With HSE06 + spin-orbit coupling, we obtain for AgInTeSe in I2₁2₁2₁ a undoped conductivity over relaxation time (600 K) of 0.0012 ×10¹⁸ per Ω m s and a undoped conductivity over relaxation time (900 K) of 0.032 ×10¹⁸ per Ω m s.
Calculations on Sc₂Hf₂Zr in Cmcm with r2SCAN meta-GGA yield a volume of 23.5 Å³/atom.
Calculations on Ti₂TaVO₈ in Imm2 with HSE06 hybrid DFT yield a largest spin moment on one atom of 1.646 μB.
Calculations on Si₀.₇₈La₀.₂₂OxNy glass (N/(N+O) = 0.16) with r2SCAN+rVV10 (remark: a learned potential made the glass) yield a harmonic heat capacity (100 K) of 0.206 J/(g K), a harmonic heat capacity (150 K) of 0.315 J/(g K), a harmonic heat capacity (200 K) of 0.404 J/(g K), a harmonic heat capacity (250 K) of 0.478 J/(g K), a harmonic heat capacity (300 K) of 0.540 J/(g K) and a harmonic heat capacity (400 K) of 0.631 J/(g K).
With r2SCAN+rVV10 with HSE06 band edges, we obtain for monolayer MoSTe stacked on monolayer ZrS₂ (remark: unreliable, as it has next to no gap; this method failed a lab check: barrier for holes) a hole barrier from the lower sheet into the upper of -1.743 eV.
With MACE-MPA-0 (machine-learned potential), we obtain for BaCu3O4 in Cmmm (+1.5% uniaxial strain along [001]) an energy relative to the unstrained cell of 0.695 meV/atom and a uniaxial stress, positive in tension of 0.942 GPa.
Calculations on vacancy-ordered double perovskite Rb2TiCl6 in Fm-3m with DFT-LDA yield a volume of 24.2 Å³/atom. In the lab, it shows a volume of 27.13 Å³/atom (diffraction).
With r2SCAN meta-GGA, we obtain for CaB₂S₄ in Pbcn (remark: without LO-TO splitting) a highest zone-center phonon of 1003 cm-1.
With r2SCAN meta-GGA, we obtain for Y2Ir2Sn in C2/c a volume of 21.6 Å³/atom.
With r2SCAN meta-GGA, we obtain for RaP₃ in C2/m a r2SCAN gap without the coupling of 0.89 eV.
With HSE06 hybrid DFT, we obtain for C₁₄H₁₄CdCl₂N₂O₄ in P1̄ a computed least direct gap of 4.05 eV and a computed band gap with spin-orbit coupling of 3.87 eV.
Calculations on MoPtTi in Cmmm with DFT (PBEsol) yield a density of states within about 0.2 eV of the Fermi level of 0.892 states/eV per atom, a shear modulus (Hill average) of 67.37 GPa, a Young's modulus (Hill average) of 184.2 GPa, a Poisson's ratio (Hill average) of 0.367, a longitudinal speed of sound in a polycrystal of 5.093 km/s and a transverse speed of sound in a polycrystal of 2.337 km/s.
Calculations on C40 VSi2 in P6222 with r2SCAN meta-GGA (remark: metallic, and in good metals electrons carry most of the heat) yield an electronic thermal conductivity by Wiedemann Franz at 300 K of 15 W/(m K), a bulk over shear modulus of 1.16, a longitudinal sound speed of 9.24 km/s, a transverse sound speed of 5.85 km/s, a mean sound speed of 6.44 km/s, a Debye temperature of 826 K and a minimum lattice thermal conductivity of 2.2 W/(m K). In the lab, it shows a longitudinal speed of sound of 8.757 km/s (ultrasonic), a transverse speed of sound of 5.535 km/s (ultrasonic) and a Debye temperature of 660 K (calorimetric, low-temperature specific heat).
With MN12-SX, we obtain for AsSe in C2/c (at 4.5 GPa) a computed band gap of 1.46 eV. Measurements on AsSe (amorphous) at ambient pressure find an optical gap of 1.55 eV (298 K, glass; edge at 15% transmission, 0.178 cm thick (absorption about 8 cm-1), optical transmission).
Calculations on a (1 0 0) slab of La₂NiRhO₆ in P2₁/c with r2SCAN meta-GGA yield a surface energy of 1.42 J/m2.
Calculations on rock-salt LiF (100) deposited on orthorhombic LiC (101) with r2SCAN+rVV10 yield a work of separation of 0.318 J/m², a shortest distance across of 2.01 Å and an interface dipole of -0.293 eV.
Calculations on Sr₄CoAg₃ in R3̄m with PET-OMat-S (machine-learned potential) (remark: not the ground state) yield an elastic constant C44 of 13.60 GPa, a Poisson's ratio (Hill average) of 0.279, a longitudinal speed of sound in a polycrystal of 2.907 km/s, a transverse speed of sound in a polycrystal of 1.609 km/s and an elastic Debye temperature of 173.8 K.
Calculations on Ta₄WC₂N₃ in P3m1 with DFT-LDA yield a density of states within about 0.2 eV of the Fermi level of 0.275 states/eV per atom.
Calculations on LaOsSi3 in I4mm (-3% biaxial strain in the (001) plane, other dimensions held) with r2SCAN meta-GGA yield a mean distance to the nearest neighbour of 2.490 Å, a shortest distance from Os to its first shell of neighbours of 2.350 Å and a longest distance from Os to its first shell of neighbours of 2.354 Å.
Calculations on Zr2CuGe in P4/mmm with HSE06 hybrid DFT yield a lowest optical phonon at the zone centre (negative if imaginary) of 80.54 cm⁻¹.
Calculations on Ni2CuSb in Fm-3m with r2SCAN meta-GGA yield a colour CIELAB (L*) of 69, a colour CIELAB (a*) of -11, a colour CIELAB (b*) of -10 and a colour CIELAB (C*) of 15.
With r2SCAN, of the electrons alone, at long wavelengths, we obtain for NaBa₄Be₂Zr₂B₆O₁₈ICl₂ in P4₂nm a birefringence of 0.015 and a refractive index of 1.764.
With derived from AMSET without the carriers' screening of phonons (r2SCAN's bands fitted to HSE06's, with spin-orbit coupling), and from the phonons' Boltzmann equation (r2SCAN+rVV10), we obtain for PbSiO3 in R-3 a peak figure of merit with electrons at 900 K for the lattice scaled from 300 K of 0.115.
Calculations on Ti₈Nb₂Ir in C2/m with r2SCAN meta-GGA yield a log moment slope with log volume of 5.62.
Calculations on ordered Ga₀.₆Al₀.₄ in Fdd2 with r2SCAN meta-GGA yield a resistivity times mean free path along worst axis of 7.86 ×10⁻¹⁶ Ω m².
Calculations on Sr₃YFeO₆ in R3̄c with r2SCAN+U yield a mean Bader basin volume (Sr) of 16.4 Å³, a mean Bader basin volume (Fe) of 7.6 Å³, a mean Bader basin volume (Y) of 13.0 Å³ and a mean Bader basin volume (O) of 14.6 Å³.
Calculations on AcOAt in P4/nmm with r2SCAN+rVV10 yield an electron density of states mass of 0.30 m_e, an effective density of conduction states at 300 K of 4.2e+18 per cm³, a distance to the next conduction band of 0.03 eV, a hole mass of 0.87 m_e, a hole density of states mass of 2.5 m_e and an effective density of valence states at 300 K of 9.6e+19 per cm³.
With r2SCAN meta-GGA, we obtain for Ce₃Ga in Pm3̄m a mean Bader charge (Ce) of 0.50 e and a mean Bader charge (Ga) of -1.49 e.
With r2SCAN meta-GGA, we obtain for Ho₄NiB₁₄ in P4/mnc a plasma frequency of 2.32 eV, a rms Fermi velocity of 4.17 ×10⁵ m/s, a resistivity times mean free path of 40.7 ×10⁻¹⁶ Ω m², a lowest plasma frequency of 2.12 eV, a highest plasma frequency of 2.68 eV and a resistivity times mean free path along best axis of 31.0 ×10⁻¹⁶ Ω m².
With r2SCAN meta-GGA, we obtain for CaAg₇Zn₅ in Imm2 a colour CIELAB (L*) of 92, a colour CIELAB (a*) of 0.00, a colour CIELAB (b*) of 3 and a colour CIELAB (C*) of 3.
Calculations on KLi₂SbS₄ in I4̄2m with r2SCAN meta-GGA yield an electron effective mass of 0.80 m_e.
Calculations on Y₆Pd₂Si in P6̄2m with r2SCAN meta-GGA yield a mean Bader charge (Y) of 1.28 e, a mean Bader charge (Pd) of -2.44 e and a mean Bader charge (Si) of -2.79 e.